Calculated properties

Task: estimate the r2SCAN+rVV10 result for Cs2 Np1 Sc2 Te6 (No. 12).
Answer: energy separation to the next valence band of the same spin 0.00 eV

Task: estimate the PBEsol+DMFT result for C10H8Cl2CuI2N2 (P-1) (+0.5% uniaxial strain along [100]).
Answer: highest long-lived on-site d-electron moment in the paramagnetic (PM) phase 0.711 μ_B and largest instantaneous d-electron local moment 0.861 μ_B

Q: What does DFT (PBEsol) give for FeSi₂ (iron disilicide) (No. 64) ((100) plane strained biaxially by -1.5%) (remark: doubtful: two programs disagree under PBEsol)?
A: The hole effective mass (harmonic mean over directions) is 0.887 m0.
In the lab, unstrained FeSi2 (Cmce) shows a hole mass of 0.9 m_e (multi-band fit to Udono's measured conductivity).

Task: estimate the PET-OMat-S+D3(BJ) (machine-learned potential) result for CsScS2 (P-3m1).
Answer: lowest optical-branch frequency at the BZ center (negative for an imaginary mode) 57.62 1/cm, mean phonon thermal conductivity κ_ph at a temperature of 300 K 4.299 W m-1 K-1, 300 K lattice thermal conductivity (LTC) transverse to the c axis 4.909 W m-1 K-1, lattice contribution to the c-axis thermal conductivity at 300 K 3.078 W m-1 K-1 and lattice thermal conductivity (κ_xx + κ_yy + κ_zz)/3 at 300 K with one isotope per element 4.307 W m-1 K-1

Q: What does r2SCAN meta-GGA give for Ag1 Sr2 Zn3 (No. 69)?
A: The plasma energy is 4.84 eV, the Fermi-surface rms average of v_F is 5.98 ×10⁵ m/s, the product of resistivity and mean free path is 14.0 ×10⁻¹⁶ Ω m², the lowest plasma frequency ω_p is 4.25 eV, the largest principal plasma frequency is 5.11 eV and the resistivity–mean free path product along the best axis is 12.6 ×10⁻¹⁶ Ω m².

Q: What does LAK give for Ba₂SiO₄ (barium orthosilicate) (No. 11) ((100) plane strained biaxially by -3.6%)?
A: The E(ε) − E(0) is 13.78 meV/atom and the average in-plane normal stress (+ tensile, − compressive) is -3.258 GPa.

Q: What does r2SCAN meta-GGA give for Cu1 La2 Mn1 S5 (No. 36)?
A: The lanthanum 5d density of states at the Fermi energy per eV per lanthanum atom is 0.10, the lanthanum 4f density of states at the Fermi energy per eV per lanthanum atom is 0.024, the copper 3d density of states at the Fermi energy per eV per copper atom is 0.58, the manganese 3d density of states at the Fermi energy per eV per manganese atom is 0.53 and the sulfur 3p density of states at the Fermi energy per eV per sulfur atom is 0.33.

Task: estimate the r2SCAN meta-GGA result for the (1 0 1̄) facet of monoclinic UFeGe.
Answer: surface energy per unit area 1.51 J/m^2